First-principles data

ZnNbVO6 (Cm), uniaxial [100] strain of -1% by M08-HX -> computed minimum vertical band gap 7.431 eV
BaCdOPo (P63mc), (11-20)-oriented surface, 11.1-Å-thick slab by HSE06 -> computed minimum vertical band gap 2.199 eV
BaTiTa2O8 (C2/m), with the lattice vectors of BaTiV2O8 by HSE06 -> computed minimum vertical band gap 4.876 eV
Mg5S4Se (C2/m) by mTASK -> computed minimum vertical band gap 5.134 eV
LaGaTeSe (Pm) by HSE06 -> computed minimum vertical band gap 1.304 eV
α-B2O3 (P3121) by HSE06@PBE -> computed minimum vertical band gap 8.789 eV
HfZr2C3 (P3m1), +1.6% (0001) biaxial strain, out-of-plane dimension fixed by LDA (VWN) -> computed minimum vertical band gap 0.386 eV
CsKYInCl6 (R3) by HSE06 -> computed minimum vertical band gap 4.365 eV
MgZn5S4Se2 (P3m1), pressure: 2 GPa by GW (G0W0@HSE06) -> computed minimum vertical band gap 3.385 eV
BaSe2S (P-421m) by HISS -> computed minimum vertical band gap 2.474 eV, reciprocal of the direction-averaged inverse hole effective mass 1.013 mₑ, shear modulus (VRH average) 19.42 GPa, Young's modulus E in the Hill approximation 48.90 GPa, C11 53.15 GPa, C12 33.21 GPa
CsIF6 (R-3m) by r2SCAN (remark: doubtful: two programs disagree under PBEsol) -> computed minimum vertical band gap 4.372 eV
ordered In0.75Ga0.25Te, freestanding sheet, uniaxial Δa/a_0 = -1.5%, with a the shortest lattice vector by HSE06@PBE -> computed minimum vertical band gap 2.114 eV
C5H2BrI2N (P21/c) by HSE06+D3(BJ) -> computed minimum vertical band gap 3.940 eV
β-V2O5 by HSE06+D3(BJ) -> computed minimum vertical band gap 3.344 eV [experiment: V2O5 (Pmmn): smallest direct gap = 2.3 eV (powder, diffuse reflectance)]
wurtzite ZnO (P63mc), +2% uniaxial strain along [11-20] by HSE06 -> computed minimum vertical band gap 2.481 eV, strain energy 1.916 meV atom⁻¹, stress along the uniaxial loading direction (positive for tension) 2.583 GPa [experiment: unstrained ZnO (P63mc): band gap = 3.4 eV]
B5N2P2As (I-4m2), -1% uniaxial strain along [001] by r²SCAN50 -> computed minimum vertical band gap 3.446 eV